Calculations on Hf4ZnInC2 [P-6m2] with DFT (r2SCAN) yield a states at the Fermi level of 0.41 per eV per atom.

With HSE06 + SOC, we obtain for electrons in Ag3SbS4 [Pmn21] a Seebeck coefficient at 300 K (doping 1e+18 per cm³) of -276 μV/K, a Seebeck coefficient at 300 K (doping 1e+19 per cm³) of -110 μV/K and a Seebeck coefficient at 300 K (doping 1e+20 per cm³) of -31 μV/K.

Calculations on Cs2SiS3 [C2/m] with DFT (r2SCAN) yield a volume of 33.8 Å³/atom.

Calculations on ordered Hf0.5Zr0.5Ta2 [F-43m] with DFT (r2SCAN) yield a shear modulus of 20.8 GPa, a Young's modulus of 59.6 GPa, a Poisson ratio of 0.43, a density of 13.7 g/cm³, a hydrostatic bulk modulus of 150 GPa and a universal anisotropy index of 0.08.

With DFT (r2SCAN), we obtain for TiNiP [Pnma] a field gradient Vzz (Ti) of 1.20 ×10²¹ V/m², a field gradient's asymmetry (Ti) of 0.24, a quadrupole coupling size (Ti) of 7.15 MHz, a highest NQR line (Ti) of 1.52 MHz, a field gradient Vzz (Ni) of 1.83 ×10²¹ V/m² and a field gradient's asymmetry (Ni) of 0.03.

With DFT (r2SCAN), we obtain for yttrium tantalate (YTaO4) [P2_1/c] an energy above hull of 83 meV/atom, a cohesive energy of 7.39 eV/atom, a density of 7.06 g/cm³ and a formation energy with spin-orbit coupling of -3.478 eV/atom. Measurements on YTaO4 (M' monoclinic, P2/c) find a formation enthalpy of -2067 kJ/mol (powder, 298 K, oxide melt solution calorimetry with literature oxide enthalpies). Measurements on YTaO4 (phase not stated) find a density of 7.5 g/cm³ (Nb-activated phosphor).

With DFT (r2SCAN), we obtain for Y2MgIr4Ge3 [P-4m2] a colour CIELAB (L*) of 75, a colour CIELAB (a*) of -2, a colour CIELAB (b*) of -1 and a colour CIELAB (C*) of 2.

With r²SCAN+rVV10, we obtain for X2-Y2SiO5 [C2/c] a formation energy of -3.71 eV/atom. As measured, it has a formation enthalpy of -2868 kJ/mol (high-temperature drop solution calorimetry).

Calculations on Sc2RuZn [Fm-3m] with DFT (r2SCAN) yield a formation energy of -0.52 eV/atom.

Calculations on a (001)-oriented surface of yttrium pentaphosphide (YP5) [P2_1/m] (15.5 Å thin film) with DFT (r2SCAN) yield a mean distance to the nearest neighbour of 2.286 Å, a distance between the film's outermost nuclei of 13.85 Å and a shortest distance between two atoms of 2.135 Å.

With PET-OMat-S (machine-learned potential), we obtain for Hf2ZrTiO8 [I-42m] a volume of 11.2 Å³/atom.

Calculations on Mg and Rh on each other's sites in B2 MgRh (charge: 0) with DFT (r2SCAN) yield an energy to exchange two nearby atoms of 1.25 eV.

Calculations on VPtAl2 [P4/mmm] with hybrid DFT (HSE06) (remark: without LO-TO splitting) yield a highest zone-center phonon frequency of 379 cm-1.

With r²SCAN with HSE06 band edges, we obtain for a Ga vacancy defect (Vac_Ga) in beta-sodium gallate (under the most favorable growth conditions for the defect) (remark: further charges may be stable) a formation energy with Fermi level at valence band top (charge +3) of 2.45 eV, a formation energy with Fermi level at valence band top (charge +2) of 2.50 eV, a formation energy with Fermi level at valence band top (charge +1) of 2.92 eV, a formation energy with Fermi level at valence band top (charge 0) of 5.02 eV, a formation energy with Fermi level at valence band top (charge -1) of 8.17 eV and a formation energy with Fermi level at valence band top (charge -2) of 11.20 eV.

With DFT (r2SCAN), we obtain for Ta2Co3Ir3 [Pmmm] a states at Fermi level with spin-orbit coupling of 0.58 per eV per atom and a cohesive energy with spin-orbit coupling of 6.43 eV/atom.

With DFT (r2SCAN), we obtain for BC3N [R3m] a density of 2.19 g/cm³, an energy above competing phases of 4 meV/atom, a cohesive energy of 7.31 eV/atom and a states at Fermi level of 0.00 per eV per atom.

Calculations on Gd2RuAl3 [P6_3/mmc] with DFT (r2SCAN) yield a site moments (Gd) of 7.23 μB and a site moments (Ru) of -0.21 μB.

With hybrid DFT (HSE06), we obtain for an O vacancy defect (Vac_O) in Ga3O3(PO4) [R3m] (on the 9b lattice site at 0.23, 0.77, 0.2) (remark: further charges may be stable) a transition level above valence band (+2/0) of 3.28 eV and a transition level below conduction band (+2/0) of 2.15 eV.

Calculations on CaHfZn [P4/nmm] with DFT (r2SCAN) yield a width of hyperbolic range of 0.00 eV and a mean interband ε2 from 800 to 2500 nm of 26.

With r²SCAN+rVV10, we obtain for a neutral Cd vacancy defect (Vac_Cd) in Mg3Cd3Te2Se4 [P-4m2] (μ_Cd at the Cd-rich limit) a formation energy of 3.84 eV.

With DFT (r2SCAN), we obtain for FeSiAsTe [P1] a largest atomic moment of 2.86 μB, a magnetisation of 0.00 T, a size of the spin polarisation at Fermi level of 0.00 % and a lead of parallel spins over the best other order of -37 meV per magnetic atom.

Calculations on Y4Bi3P [Cmmm] with r²SCAN+rVV10 yield a band centre from the Fermi level (filled shells, P 3p) of -2.74 eV.

Calculations on Pm-3m SrMg(111) on I41/amd BaCu2O2(100) with r²SCAN+rVV10 yield a shortest distance across of 1.97 Å and an interface dipole of 1.35 eV.

Calculations on Zn substituting for Al in ZrRuAl [P31m] (1 in 9) with optB88-vdW yield a density of states within about 0.4 eV of the Fermi level of 0.700 states/eV per atom.

Calculations on interstitial K diffusion in aluminum arsenide (AlAs) (q=+1) with hybrid DFT (HSE06) yield a migration barrier (in all three dimensions) of 1.16 eV.

Calculations on BaSrPd2As4 [Amm2] with DFT (r2SCAN) yield a shear modulus of 28.9 GPa, a Young's modulus of 76.7 GPa, a Poisson ratio of 0.33, a density of 6.69 g/cm³, a hydrostatic bulk modulus of 73.0 GPa and a universal anisotropy index of 0.43.

With hybrid DFT (HSE06), we obtain for PuNiAs [P6_3/mmc] a computed band gap of 0.00 eV.

Calculations on Mn15O20Br6 [Fm-3m] (for T = 300 K) with r²SCAN+U (remark: These force constants put the top of the spectrum at 667 cm⁻¹, where frozen waves give 708, so the fit is doubtful) yield a frequency below which heat is carried (50%) of 57 cm-1 and a frequency below which heat is carried (90%) of 173 cm-1.

With DFT (r2SCAN), we obtain for Sr2CuIrO6 [I4/m] a volume of 12.3 Å³/atom.

With DFT (r2SCAN), we obtain for Sc5PSe5 [C2/m] a colour CIELAB (L*) of 55, a colour CIELAB (a*) of -2, a colour CIELAB (b*) of -12 and a colour CIELAB (C*) of 12.

With DFT (r2SCAN), we obtain for Ce2HfTiN5 [Cmc2_1] a net magnetic moment of 0.00 μB/atom.

Calculations on potassium hexaiodorhenate (K2ReI6) [P2_1/c] with r²SCAN+rVV10 shifted to the HSE06 gap yield a computed onset above band gap of 0.13 eV, an onset of direct absorption at 10 per μm of 2.59 eV, a direct absorption at 589 nm of 0.00 per μm and an efficiency of an ideal solar cell 0.5 μm thick by direct absorption of 13.6 %.